DFT results

## hexagonal MnRhAs (P6̄2m)
DFT-r2SCAN results
remark: metallic, and in good metals electrons carry most of the heat
electronic thermal conductivity by Wiedemann Franz at 300 K (PBEsol): 4.6 W/(m K)
bulk over shear modulus: 2.80
longitudinal sound speed: 5.02 km/s
transverse sound speed: 2.47 km/s
mean sound speed: 2.77 km/s
Debye temperature: 335 K
minimum lattice thermal conductivity: 0.91 W/(m K)

## orthorhombic CaAg₂ (Imma)
DFT-r2SCAN results
remark: metallic, and in good metals electrons carry most of the heat
electronic thermal conductivity by Wiedemann Franz at 300 K: 95 W/(m K)
bulk over shear modulus: 3.28
longitudinal sound speed: 3.57 km/s
transverse sound speed: 1.66 km/s
mean sound speed: 1.87 km/s
Debye temperature: 196 K
minimum lattice thermal conductivity: 0.47 W/(m K)

## Zr6Pd7Al16 (Fm-3m)
DFT-r2SCAN results
remark: metallic, and in good metals electrons carry most of the heat
electronic thermal conductivity by Wiedemann Franz at 300 K: 15 W/(m K)
bulk over shear modulus: 1.57
longitudinal sound speed: 6.57 km/s
transverse sound speed: 3.86 km/s
mean sound speed: 4.28 km/s
Debye temperature: 502 K
minimum lattice thermal conductivity: 1.2 W/(m K)

## tetragonal HfNi₂B₂ (I4/mmm)
DFT-r2SCAN results
remark: metallic, and in good metals electrons carry most of the heat
electronic thermal conductivity by Wiedemann Franz at 300 K: 55 W/(m K)
bulk over shear modulus: 1.61
longitudinal sound speed: 6.67 km/s
transverse sound speed: 3.89 km/s
mean sound speed: 4.31 km/s
Debye temperature: 594 K
minimum lattice thermal conductivity: 1.7 W/(m K)

## orthorhombic PtSbSe (Pmn2₁)
DFT-r2SCAN results
remark: metallic, and in good metals electrons carry most of the heat
electronic thermal conductivity by Wiedemann Franz at 300 K: 21 W/(m K)
bulk over shear modulus: 3.40
longitudinal sound speed: 3.92 km/s
transverse sound speed: 1.80 km/s
mean sound speed: 2.03 km/s
Debye temperature: 214 K
minimum lattice thermal conductivity: 0.52 W/(m K)

## hexagonal Y₃PdZn₃Si₂ (P6̄2m)
DFT-r2SCAN results
remark: metallic, and in good metals electrons carry most of the heat
electronic thermal conductivity by Wiedemann Franz at 300 K: 11 W/(m K)
bulk over shear modulus: 1.86
longitudinal sound speed: 5.11 km/s
transverse sound speed: 2.86 km/s
mean sound speed: 3.18 km/s
Debye temperature: 354 K
minimum lattice thermal conductivity: 0.84 W/(m K)

## B2 ScCd (Pm3̄m)
DFT-r2SCAN results
remark: metallic, and in good metals electrons carry most of the heat
electronic thermal conductivity by Wiedemann Franz at 300 K: 40 W/(m K)
bulk over shear modulus: 2.00
longitudinal sound speed: 4.53 km/s
transverse sound speed: 2.48 km/s
mean sound speed: 2.76 km/s
Debye temperature: 294 K
minimum lattice thermal conductivity: 0.68 W/(m K)

## tetragonal MgCuGe (P4/nmm)
DFT-r2SCAN results
remark: metallic, and in good metals electrons carry most of the heat
electronic thermal conductivity by Wiedemann Franz at 300 K: 82 W/(m K)
bulk over shear modulus: 2.06
longitudinal sound speed: 5.02 km/s
transverse sound speed: 2.73 km/s
mean sound speed: 3.04 km/s
Debye temperature: 357 K
minimum lattice thermal conductivity: 0.90 W/(m K)

## hexagonal V₄NiGaC₂ (P6̄m2)
DFT-r2SCAN results
remark: metallic, and in good metals electrons carry most of the heat
electronic thermal conductivity by Wiedemann Franz at 300 K (PBEsol): 16 W/(m K)
bulk over shear modulus: 1.83
longitudinal sound speed: 7.41 km/s
transverse sound speed: 4.17 km/s
mean sound speed: 4.64 km/s
Debye temperature: 616 K
minimum lattice thermal conductivity: 1.7 W/(m K)

## monoclinic Sr₂AgIn₃ (Cm)
DFT-r2SCAN results
remark: metallic, and in good metals electrons carry most of the heat
electronic thermal conductivity by Wiedemann Franz at 300 K: 17 W/(m K)
bulk over shear modulus: 1.73
longitudinal sound speed: 3.50 km/s
transverse sound speed: 2.00 km/s
mean sound speed: 2.22 km/s
Debye temperature: 216 K
minimum lattice thermal conductivity: 0.44 W/(m K)

## tetragonal TiW₇ (P4/mmm)
DFT-r2SCAN results
remark: metallic, and in good metals electrons carry most of the heat
electronic thermal conductivity by Wiedemann Franz at 300 K: 140 W/(m K)
bulk over shear modulus: 2.18
longitudinal sound speed: 5.18 km/s
transverse sound speed: 2.76 km/s
mean sound speed: 3.09 km/s
Debye temperature: 366 K
minimum lattice thermal conductivity: 0.94 W/(m K)

## orthorhombic Ti₄C₃O (Cmmm)
DFT-r2SCAN results
remark: metallic, and in good metals electrons carry most of the heat
electronic thermal conductivity by Wiedemann Franz at 300 K: 45 W/(m K)
bulk over shear modulus: 1.37
longitudinal sound speed: 10.0 km/s
transverse sound speed: 6.11 km/s
mean sound speed: 6.75 km/s
Debye temperature: 933 K
minimum lattice thermal conductivity: 2.7 W/(m K)

## C40 TiSi2 (P6222), at 300 K
DFT-r2SCAN results
remark: metallic, and in good metals electrons carry most of the heat; the lattice part leaves out scattering by electrons, so may be too high
electronic thermal conductivity by Wiedemann Franz at 300 K: 54 W/(m K)
lattice thermal conductivity: 22 W/(m K)
isotopically pure lattice thermal conductivity: 23 W/(m K)
lattice thermal conductivity in 100 nm grains: 14 W/(m K)
lattice thermal diffusivity: 8.5 mm²/s
isochoric heat capacity: 2.56 MJ/(m³ K)
heat capacity weighted anharmonic linewidth percent of frequency: 0.31
observed: TiSi2 (ε): thermal conductivity = 46.4 W/(m K) (293 K)

## orthorhombic LaNiSi₂ (Cmcm)
DFT-r2SCAN results
remark: metallic, and in good metals electrons carry most of the heat
electronic thermal conductivity by Wiedemann Franz at 300 K: 31 W/(m K)
bulk over shear modulus: 1.61
longitudinal sound speed: 5.98 km/s
transverse sound speed: 3.48 km/s
mean sound speed: 3.86 km/s
Debye temperature: 439 K
minimum lattice thermal conductivity: 1.0 W/(m K)
observed: Debye temperature = 451 K (calorimetric, low-temperature heat capacity)

## monoclinic La₆As₂P₃Se (C2/m)
r2SCAN+rVV10 results
remark: metallic, and in good metals electrons carry most of the heat
electronic thermal conductivity by Wiedemann Franz at 300 K (r2SCAN): 26 W/(m K)
bulk over shear modulus: 1.66
longitudinal sound speed: 4.94 km/s
transverse sound speed: 2.86 km/s
mean sound speed: 3.17 km/s
Debye temperature: 310 K
minimum lattice thermal conductivity: 0.64 W/(m K)

## orthorhombic nickel diphosphide (Pnnm)
DFT-r2SCAN results
remark: metallic, and in good metals electrons carry most of the heat
electronic thermal conductivity by Wiedemann Franz at 300 K: 42 W/(m K)
bulk over shear modulus: 1.51
longitudinal sound speed: 7.69 km/s
transverse sound speed: 4.56 km/s
mean sound speed: 5.05 km/s
Debye temperature: 628 K
minimum lattice thermal conductivity: 1.6 W/(m K)

## tetragonal Zr₂Nb₂Rh (I4/mmm)
DFT-r2SCAN results
remark: metallic, and in good metals electrons carry most of the heat
electronic thermal conductivity by Wiedemann Franz at 300 K: 21 W/(m K)
bulk over shear modulus: 3.14
longitudinal sound speed: 5.09 km/s
transverse sound speed: 2.41 km/s
mean sound speed: 2.71 km/s
Debye temperature: 304 K
minimum lattice thermal conductivity: 0.78 W/(m K)

## tetragonal BaCu₈As₄ (I4/m)
DFT-r2SCAN results
remark: metallic, and in good metals electrons carry most of the heat
electronic thermal conductivity by Wiedemann Franz at 300 K (PBEsol): 22 W/(m K)
bulk over shear modulus: 2.60
longitudinal sound speed: 4.22 km/s
transverse sound speed: 2.13 km/s
mean sound speed: 2.39 km/s
Debye temperature: 279 K
minimum lattice thermal conductivity: 0.73 W/(m K)

## B2 ScCu (Pm-3m)
DFT-r2SCAN results
remark: metallic, and in good metals electrons carry most of the heat
electronic thermal conductivity by Wiedemann Franz at 300 K: 31 W/(m K)
bulk over shear modulus: 2.16
longitudinal sound speed: 5.41 km/s
transverse sound speed: 2.90 km/s
mean sound speed: 3.23 km/s
Debye temperature: 375 K
minimum lattice thermal conductivity: 0.94 W/(m K)

## PtTe2 (P-3m1)
r2SCAN+rVV10 results
remark: metallic, and in good metals electrons carry most of the heat
electronic thermal conductivity by Wiedemann Franz at 300 K (r2SCAN): 22 W/(m K)
bulk over shear modulus: 1.62
longitudinal sound speed: 3.24 km/s
transverse sound speed: 1.89 km/s
mean sound speed: 2.09 km/s
Debye temperature: 213 K
minimum lattice thermal conductivity: 0.46 W/(m K)

## tetragonal Sc₂IrIn (P4/mmm)
DFT-r2SCAN results
remark: metallic, and in good metals electrons carry most of the heat
electronic thermal conductivity by Wiedemann Franz at 300 K: 26 W/(m K)
bulk over shear modulus: 1.87
longitudinal sound speed: 4.51 km/s
transverse sound speed: 2.52 km/s
mean sound speed: 2.81 km/s
Debye temperature: 310 K
minimum lattice thermal conductivity: 0.73 W/(m K)

## tetragonal YMg₂Si₂ (I4/mmm)
DFT-r2SCAN results
remark: metallic, and in good metals electrons carry most of the heat
electronic thermal conductivity by Wiedemann Franz at 300 K (PBEsol): 42 W/(m K)
bulk over shear modulus: 1.95
longitudinal sound speed: 6.22 km/s
transverse sound speed: 3.43 km/s
mean sound speed: 3.82 km/s
Debye temperature: 418 K
minimum lattice thermal conductivity: 0.98 W/(m K)

## Ti2AuC (R-3m)
DFT-r2SCAN results
remark: metallic, and in good metals electrons carry most of the heat
electronic thermal conductivity by Wiedemann Franz at 300 K: 20 W/(m K)
bulk over shear modulus: 2.18
longitudinal sound speed: 5.50 km/s
transverse sound speed: 2.94 km/s
mean sound speed: 3.28 km/s
Debye temperature: 406 K
minimum lattice thermal conductivity: 1.1 W/(m K)

## rhombohedral Ti₃NbC₂ (R3̄m)
DFT-r2SCAN results
remark: metallic, and in good metals electrons carry most of the heat
electronic thermal conductivity by Wiedemann Franz at 300 K (PBEsol): 22 W/(m K)
bulk over shear modulus: 3.85
longitudinal sound speed: 6.32 km/s
transverse sound speed: 2.78 km/s
mean sound speed: 3.13 km/s
Debye temperature: 392 K
minimum lattice thermal conductivity: 1.2 W/(m K)